cubic SrMnInH$_{6}$ [F$\bar{4}$3m] / HSE06 / calculated lowest direct bandgap 2.14 eV
L12 scandium trialuminide [Pm$\bar{3}$m], ε$_{biax}$ = +2.4% in the (111) plane / PBEsol / phonon resistivity ρ$_{ph}$ perpendicular to c at room temperature 8.346 μΩ cm / phonon-induced electrical resistivity in the c direction at room temperature 7.987 μΩ cm / EPC constant λ 0.243 / mean free path of electrons at room temperature 17.44 nm
tetragonal Li$_{2}$Sn$_{5}$ [P4/mbm] / r2SCAN / net spin moment 0.0 μ_B/atom
TlGaSeTe [R3m], sheet, 4 layers / PBE+D3 (remark: doubtful: it includes the strain energy of another functional's geometry) / cleaving energy 0.3 J m-2
monoclinic Li$_{2}$GeSe$_{2}$S [Cc] / PBE / energy of mixing ΔE$_{mix}$ (reference states: Li$_{2}$GeS$_{3}$ and Li$_{2}$GeSe$_{3}$, both in space group Cc) 19.77 meV atom⁻¹
rhombohedral Y$_{2}$Co$_{8}$Ni$_{9}$ [R$\bar{3}$m] / r2SCAN / density ρ 8.29 g cm⁻³ / formation energy with respect to competing phases 56 meV atom⁻¹ / E$_{coh}$ 4.75 eV atom⁻¹ / DOS(E$_{F}$) 0.75 per eV per atom
marcasite iron disulfide [Pnnm], pressurized to 15 GPa / PET-OMAD-S (machine-learned potential) / mean atomic volume 12 A^3/atom; vs experiment: FeS2 (Pnnm) at ambient pressure: volume 13.61 Å³/atom (diffraction)
CsAuF4 [I-4m2] / r2SCAN / net spin moment 0.0 μ_B/atom
beta-MgPd$_{3}$ / PBEsol (remark: doubtful) / Fermi-surface average of v$_{F}$ 3.556 10⁵ m/s
Li3Co2Si2 [R-3m] / r2SCAN / density ρ 3.93 g cm⁻³ / E$_{coh}$ 3.66 eV atom⁻¹ / DOS(E$_{F}$) 0.30 per eV per atom
rhombohedral Tm$_{2}$PtCu$_{3}$ [R$\bar{3}$m] / r2SCAN / density ρ 12.13 g cm⁻³ / DOS(E$_{F}$) 0.53 per eV per atom
PbCl2-type ThS2 [Pnma] / r2SCAN / optical dielectric constant calculated with r2SCAN 8.49